{"formula": "MoO4Tl2", "sg": "C2", "xc": "r²SCAN", "position of the strongest Raman peak [cm-1]": 896, "percentage share of the strongest Raman line in the spectrum's area": 35, "scattering efficiency of the strongest Raman-active phonon [×10⁻⁹ per cm per sr]": 520, "total Raman scattering efficiency [×10⁻⁹ per cm per sr]": 1500, "orientationally averaged clamped-ion permittivity": 4.26}
{"formula": "Ag2BeGeO4", "sg": "I-4", "xc": "r²SCAN", "position of the strongest Raman peak [cm-1]": 809, "percentage share of the strongest Raman line in the spectrum's area": 59, "scattering efficiency of the strongest Raman-active phonon [×10⁻⁹ per cm per sr]": 310, "total Raman scattering efficiency [×10⁻⁹ per cm per sr]": 520, "orientationally averaged clamped-ion permittivity": 4.34}
{"formula": "SnV4O12", "sg": "C2", "xc": "r²SCAN", "position of the strongest Raman peak [cm-1]": 1041, "percentage share of the strongest Raman line in the spectrum's area": 11, "scattering efficiency of the strongest Raman-active phonon [×10⁻⁹ per cm per sr]": 130, "total Raman scattering efficiency [×10⁻⁹ per cm per sr]": 1100, "orientationally averaged clamped-ion permittivity": 3.78}
{"formula": "27H-CSi", "measured": "CSi (F-43m): electronic permittivity = 6.52", "xc": "r²SCAN", "position of the strongest Raman peak [cm-1]": 789, "percentage share of the strongest Raman line in the spectrum's area": 32, "scattering efficiency of the strongest Raman-active phonon [×10⁻⁹ per cm per sr]": 49, "total Raman scattering efficiency [×10⁻⁹ per cm per sr]": 150, "orientationally averaged clamped-ion permittivity": 6.61}